Computed values

r2SCAN run on CaSc4Au5 in No. 123 finished: energy above hull = 8 meV/atom, cohesive energy = 4.38 eV/atom, states at Fermi level = 0.56 per eV per atom, unenhanced Sommerfeld coefficient = 13.2 mJ/(mol K²), density = 9.94 g/cm³, formation energy with spin-orbit coupling = -0.882 eV/atom
r2SCAN+rVV10 run on AuSe2Br in No. 8 finished: energy above hull = 23 meV/atom, cohesive energy = 2.79 eV/atom, states at Fermi level = 0.04 per eV per atom, unenhanced Sommerfeld coefficient = 0.44 mJ/(mol K²), density = 7.20 g/cm³, formation energy with spin-orbit coupling = -0.119 eV/atom
r2SCAN run on Ni2PdGe in No. 123 finished: energy above hull = 113 meV/atom, cohesive energy = 4.54 eV/atom, states at Fermi level = 0.45 per eV per atom, unenhanced Sommerfeld coefficient = 4.20 mJ/(mol K²), density = 9.98 g/cm³
r2SCAN+rVV10 run on CuC2O2N2H10Cl2 in No. 2 finished: vibrational entropy (50 K) = 27 J/(mol K), vibrational entropy (100 K) = 82 J/(mol K), vibrational entropy (200 K) = 182 J/(mol K), vibrational entropy (298 K) = 258 J/(mol K), vibrational entropy (600 K) = 435 J/(mol K), vibrational entropy (1000 K) = 604 J/(mol K)
r2SCAN run on CaMnOS in No. 36 finished: vibrational entropy (50 K) = 7.6 J/(mol K), vibrational entropy (100 K) = 28.8 J/(mol K), vibrational entropy (200 K) = 71.2 J/(mol K), vibrational entropy (298 K) = 104.0 J/(mol K), vibrational entropy (600 K) = 168.4 J/(mol K), vibrational entropy (1000 K) = 218.4 J/(mol K)
r2SCAN+rVV10 run on AmOI in No. 129 finished: vibrational entropy (50 K) = 20.4 J/(mol K), vibrational entropy (100 K) = 47.7 J/(mol K), vibrational entropy (200 K) = 86.4 J/(mol K), vibrational entropy (298 K) = 112.5 J/(mol K), vibrational entropy (600 K) = 162.6 J/(mol K), vibrational entropy (1000 K) = 200.1 J/(mol K)
r2SCAN run on YSc2AgO in P4/mmm finished: energy above hull = 74 meV/atom, cohesive energy = 4.96 eV/atom, states at Fermi level = 0.87 per eV per atom, unenhanced Sommerfeld coefficient = 10.20 mJ/(mol K²), density = 5.47 g/cm³
r2SCAN+rVV10 run on CuZn(OH)3Cl in P21/m finished: isochoric heat capacity (50 K) = 28.8 J/(mol K), isochoric heat capacity (100 K) = 64.8 J/(mol K), isochoric heat capacity (200 K) = 114.3 J/(mol K), isochoric heat capacity (298 K) = 144.0 J/(mol K), isochoric heat capacity (600 K) = 180.9 J/(mol K), isochoric heat capacity (1000 K) = 195.3 J/(mol K)
r2SCAN run on MnInCrSe3 in No. 63 finished: energy above hull = 105 meV/atom, cohesive energy = 3.47 eV/atom, states at Fermi level = 0.18 per eV per atom, unenhanced Sommerfeld coefficient = 2.46 mJ/(mol K²), density = 5.81 g/cm³
r2SCAN run on AgCuCdSiS4 in No. 82 finished: vibrational entropy (50 K) = 42.4 J/(mol K), vibrational entropy (100 K) = 99.2 J/(mol K), vibrational entropy (200 K) = 192.0 J/(mol K), vibrational entropy (298 K) = 259.2 J/(mol K), vibrational entropy (600 K) = 389.6 J/(mol K), vibrational entropy (1000 K) = 489.6 J/(mol K)
r2SCAN run on CuAg9Au2 in No. 2 finished: energy above hull = 38 meV/atom, cohesive energy = 3.05 eV/atom, states at Fermi level = 0.26 per eV per atom, unenhanced Sommerfeld coefficient = 7.2 mJ/(mol K²), density = 11.71 g/cm³, formation energy with spin-orbit coupling = -0.003 eV/atom
r2SCAN run on Ir3Sn2Ge2 in No. 12 finished: energy above hull = 110 meV/atom, cohesive energy = 5.31 eV/atom, states at Fermi level = 0.50 per eV per atom, unenhanced Sommerfeld coefficient = 8.26 mJ/(mol K²), density = 12.29 g/cm³, formation energy with spin-orbit coupling = -0.199 eV/atom
r2SCAN run on Sr3TiGe2O9 in No. 164 finished: vibrational entropy (50 K) = 14 J/(mol K), vibrational entropy (100 K) = 66 J/(mol K), vibrational entropy (200 K) = 190 J/(mol K), vibrational entropy (298 K) = 298 J/(mol K), vibrational entropy (600 K) = 526 J/(mol K), vibrational entropy (1000 K) = 710 J/(mol K)
PBEsol+DMFT run on LaScNi2Sn2 in No. 164, at 3 gigapascals finished: electronic heat capacity coefficient γ = 7.056 mJ/(mol K²)
PBEsol+DMFT run on BaZrPd2Sb2 in No. 164, (0001) biaxial strain, ε = -3% finished: electronic heat capacity coefficient γ = 5.724 mJ/(mol K²)
r2SCAN run on Mn2Ni3IrGa2 in P-4m2 finished: energy above hull = 0.0 meV/atom, cohesive energy = 4.57 eV/atom, states at Fermi level = 0.46 per eV per atom, unenhanced Sommerfeld coefficient = 8.72 mJ/(mol K²), density = 10.2 g/cm³, formation energy with spin-orbit coupling = -0.415 eV/atom
r2SCAN run on NbAu4Zn3 in P4/mmm finished: energy above hull = 11 meV/atom, cohesive energy = 3.28 eV/atom, states at Fermi level = 0.37 per eV per atom, unenhanced Sommerfeld coefficient = 6.88 mJ/(mol K²), density = 13.9 g/cm³, formation energy with spin-orbit coupling = -0.224 eV/atom
r2SCAN run on Ba3In2MoO9 in Immm finished: isochoric heat capacity (50 K) = 78 J/(mol K), isochoric heat capacity (100 K) = 170 J/(mol K), isochoric heat capacity (200 K) = 266 J/(mol K), isochoric heat capacity (298 K) = 310 J/(mol K), isochoric heat capacity (600 K) = 354 J/(mol K), isochoric heat capacity (1000 K) = 366 J/(mol K)
r2SCAN run on Sc3Zr3Al2 in No. 47 finished: energy above hull = 37 meV/atom, cohesive energy = 4.81 eV/atom, states at Fermi level = 0.84 per eV per atom, unenhanced Sommerfeld coefficient = 15.84 mJ/(mol K²), density = 4.53 g/cm³
PBEsol+DMFT run on AuNiTe2 in No. 166 finished: electronic heat capacity coefficient γ = 7.120 mJ/(mol K²)
PBEsol+DMFT run on Ir2PtCu in No. 123 finished: electronic heat capacity coefficient γ = 8.896 mJ/(mol K²)
r2SCAN run on RuInSn2 in Cmcm finished: energy above hull = 74 meV/atom, cohesive energy = 3.90 eV/atom, states at Fermi level = 0.44 per eV per atom, unenhanced Sommerfeld coefficient = 4.12 mJ/(mol K²), density = 8.96 g/cm³, formation energy with spin-orbit coupling = -0.098 eV/atom
PBEsol+DMFT run on HfNb2WC4 in No. 160 finished: electronic heat capacity coefficient γ = 6.256 mJ/(mol K²)
r2SCAN run on CrCoRu in No. 11 finished: energy above hull = 181 meV/atom, cohesive energy = 4.66 eV/atom, states at Fermi level = 0.80 per eV per atom, unenhanced Sommerfeld coefficient = 5.64 mJ/(mol K²), density = 9.43 g/cm³
r2SCAN run on Y4CuIn in No. 15 finished: energy above hull = 92 meV/atom, cohesive energy = 4.04 eV/atom, states at Fermi level = 0.75 per eV per atom, unenhanced Sommerfeld coefficient = 10.56 mJ/(mol K²), density = 5.31 g/cm³
r2SCAN run on MgNbNi2Sn2 in No. 160 finished: energy above hull = 0.0 meV/atom, cohesive energy = 4.30 eV/atom, states at Fermi level = 0.45 per eV per atom, unenhanced Sommerfeld coefficient = 6.36 mJ/(mol K²), density = 7.21 g/cm³, formation energy with spin-orbit coupling = -0.304 eV/atom
r2SCAN run on BaP3 in C2/m finished: vibrational entropy (50 K) = 15.2 J/(mol K), vibrational entropy (100 K) = 42.0 J/(mol K), vibrational entropy (200 K) = 87.6 J/(mol K), vibrational entropy (298 K) = 121.2 J/(mol K), vibrational entropy (600 K) = 186.8 J/(mol K), vibrational entropy (1000 K) = 236.8 J/(mol K)
r2SCAN run on β-cristobalite silicon dioxide (SiO2) in No. 122 finished: mean linear thermal expansion coefficient at 300 K = 9.634 10⁻⁶/K, thermal expansion coefficient across the c axis at 300 K = 15.36 10⁻⁶/K, thermal expansion coefficient along the c axis at 300 K = -1.808 10⁻⁶/K, mean Grüneisen parameter at 300 K = 0.407, heat capacity at constant pressure at 300 K = 44.28 J/(mol K), entropy at 298.15 K = 40.59 J/(mol K) [measured: SiO2 (amorphous): linear thermal expansion coefficient = 0.55 10⁻⁶/K (bulk); SiO2 (amorphous, fused silica): heat capacity = 43.8 J/(mol K) (293 K); SiO2 (low quartz, P3121): linear thermal expansion coefficient = 14 10⁻⁶/K (along c, 273 to 833 K); SiO2 (phase not stated): standard entropy = 42 J/(mol K) (298 K); SiO2 (quartz, P3121): linear thermal expansion coefficient = 14 10⁻⁶/K (in the basal plane, typical value); SiO2 (α-quartz, P3121): Grüneisen parameter = 0.667 (293 K, from measured expansion, bulk modulus and heat capacity)]
PBEsol, harmonic, at constant volume run on CaPr2YZn2 in No. 123, element: Ca finished: harmonic heat capacity at 298 K by PBEsol = 146.4 J/(mol K)
PET-OMat, harmonic, on a structure that the potential relaxed and DFT didn't run on ScGa2CrSe6 in P21/m finished: ratio of the lowest phonon gap's upper edge to its lower (1 if there is no gap) by a learned potential = 1.08, zero-point energy by a learned potential = 29.1 meV per atom, vibrational entropy at 298 K by a learned potential = 360 J/(mol K)
r2SCAN run on Ir2Ga9 in No. 7 finished: energy above hull = 0.0 meV/atom, cohesive energy = 3.93 eV/atom, states at Fermi level = 0.21 per eV per atom, unenhanced Sommerfeld coefficient = 5.5 mJ/(mol K²), density = 9.32 g/cm³, formation energy with spin-orbit coupling = -0.305 eV/atom [measured: Sommerfeld coefficient = 6.9 mJ/(mol K²) (Rh2Ga9 type)]
r2SCAN run on CaRh2P2 in No. 164 finished: energy above hull = 49 meV/atom, cohesive energy = 5.00 eV/atom, states at Fermi level = 0.53 per eV per atom, unenhanced Sommerfeld coefficient = 6.25 mJ/(mol K²), density = 5.81 g/cm³ [measured: CaRh2P2 (I4/mmm): Sommerfeld coefficient = 10.7 mJ/(mol K²) (by heat capacity, on single crystals)]